Calculated properties

Sr₂PtAu₃Ge₄ (strontium platinum gold germanide) (space group P4̄m2) / r²SCAN / spectral position of the reflectivity minimum 400 nm / minimum reflectance of the dip 38 %
intermetallic Nb₂Ru₃Mo₄ (space group P3̄m1) / HSE06 / volume 15 Å³ per atom
Y₁₂Co₅Te (yttrium cobalt telluride) (space group Immm) / r²SCAN / electric field gradient Vzz at Te 0.42 ×10²¹ V/m² / asymmetry parameter of the electric field gradient at Te 0.25
intermetallic Nb₂Ga₃ (space group Fdd2) / r²SCAN / shear modulus G 80.0 GPa / modulus of elasticity in tension 205 GPa / Poisson ratio 0.28 / density 8.22 g/cc / bulk modulus B 156 GPa / universal anisotropy index A^U 0.06
chalcopyrite zinc silicon phosphide(001) surface, top layer half a plane of P, then ZnSi, from the bulk band edges / HSE06 / surface electron affinity (EA) 4.2 eV
LuPtP (lutetium platinum phosphide) (space group P6̄m2) / HSE06 / volume 18 Å³ per atom
La₄Y₃AlO₁₂ (lanthanum yttrium aluminum oxide) (space group P1̄), biaxially strained by +2.4% in the (100) plane / PBEsol / strain energy 10.42 meV/atom / mean in-plane stress (negative in compression) 4.968 GPa
Ag2HgSiSe3S (space group Cm) / r²SCAN / bulk modulus B0 46 GPa
bismutocolumbite (bismuth niobate) / PBE0 / computed direct band gap 5.25 eV [experimental value: BiNbO4 (P-1): band gap = 3.36 eV (powder, diffuse reflectance)]
BGaAl3As5 (space group Imm2) / r2SCAN+rVV10 / mh* (harmonic average over directions) 0.236 mₑ
AgBiO₂ (silver bismuth oxide) (space group P2₁/m) / r2SCAN+rVV10 / avg. Bader vol. (Ag) 22.9 Å^3 / avg. Bader vol. (Bi) 20.6 Å^3 / avg. Bader vol. (O) 13.0 Å^3
Zn₂TeSe (space group R3m), tellurium-on-zinc antisite, Wyckoff 3a (0, 0, 0), at the chemical potential limit that most favors the defect / r2SCAN+rVV10 with HSE06 band edges / midgap formation energy 2.42 eV
BiIr2O7 (space group Pmm2) / r2SCAN+rVV10 / volume 12 Å³ per atom
K6Si2OS6 (space group P21/c), (010) surface, ending in K over S and K, from the bulk band edges / HSE06 / VBM depth below vacuum 4.3 eV
NaSr2RuO6 (space group P21/c) / r²SCAN / volume 13 Å³ per atom
CsPaV₂O₇ (cesium protactinium vanadium oxide) (space group P4/mmm) / r2SCAN shifted to the HSE06 gap / computed E_onset − Eg 0.28 eV / E_onset (direct absorption, α = 10/μm) 2.65 eV / α at 589 nm (direct transitions only) 0.00 per μm / ideal solar cell efficiency for a 0.5 μm thick absorber with direct absorption only 11.6 %
intermetallic Pm₃Ag₂(110) surface (space group P4/mmm) / r²SCAN / surface formation energy 0.9 J/m²
PtVS₄ (platinum vanadium sulfide) (space group P1) / r2SCAN+rVV10 / C11 149 GPa / C12 40.9 GPa / C13 14.9 GPa / C22 147 GPa / C23 13.0 GPa / C33 39.0 GPa
AuRhS₂ (gold rhodium sulfide) (space group C2/c) / r²SCAN / root-mean-square displacement of Au along one axis at 298 K 0.106 Å / root-mean-square displacement of Rh along one axis at 298 K 0.063 Å / root-mean-square displacement of S along one axis at 298 K 0.072 Å
ZrSnSe₂Te₂ (space group P2/m) / rev-vdW-DF2 / bulk modulus B0 30 GPa
pyrite-type palladium diselenide, 16 GPa / PET-OMAD-S (machine-learned potential) / volume 17 Å³ per atom [experimental value: PdSe2 (Pbca) at ambient pressure: volume = 21.20 Å³/atom (diffraction)]
intermetallic HfPdAl (space group P6̄2m) / r²SCAN / maximum ρλ over the transport axes 247 ×10⁻¹⁶ Ω m²
K3SnCl6 (space group R-3) / r2SCAN+rVV10 / nearest-neighbour bond length d(Sn–Cl) 2.46 Å / nearest-neighbour bond length d(K–Cl) 3.02 Å
Pb₃SnS₄ (lead tin sulfide) (space group R3̄m), 2 GPa / PBEsol (remark: without LO-TO splitting) / highest Γ-point phonon frequency 242 cm⁻¹
AlTi₄Se₄S₄ (space group F4̄3m) / r²SCAN / largest local moment 0.53 μB / saturation magnetization 0.00 T / energy advantage of parallel spin alignment over the best alternative arrangement -8 meV per magnetic atom
gold(111) [Fm3̄m] on top of barium tritelluride (100) [P4̄2₁m] / r2SCAN+rVV10 with HSE06 band edges (remark: this method failed a lab check: a barrier's change between two metals on one substrate) / Ec − EF at the interface 0.480 eV / EF − Ev at the interface 0.902 eV
AgW on amorphous HfO2 / r2SCAN with HSE06 band edges (remark: a learned potential made the glass; doubtful) / EF − Ev at the interface 3.925 eV
intermetallic NiIrZn₂ (space group P4/mmm) / r²SCAN / ρa(300 K) 4.3 μΩ-cm / c-axis resistivity at 300 K 5.9 μΩ-cm
Sc₆IrTe₂ (scandium iridium telluride) (space group P6̄2m), neutral iridium vacancy defect, Ir-rich limit / r²SCAN / unrelaxed E_form 3.37 eV
AlVO4 (space group I-4), electrons / r2SCAN + spin-orbit coupling / thermopower S with 1e+18 carriers/cm³ at 900 K -856 μV/K / thermopower S with 1e+19 carriers/cm³ at 900 K -658 μV/K / thermopower S with 1e+20 carriers/cm³ at 900 K -459 μV/K / thermopower S with 1e+21 carriers/cm³ at 900 K -260 μV/K
Pt₂S₂SeTe (space group P3m1) / vdW-DF3-opt1 / D(E) averaged from about 0.4 eV below to about 0.4 eV above EF 0.265 states/eV per atom
Rb₂Li₂HfO₄ (rubidium lithium hafnium oxide) (space group C2/m) / HSE06 / computed direct band gap 5.56 eV / computed Eg (with SOC) 5.38 eV / computed Eg^dir (with SOC) 5.56 eV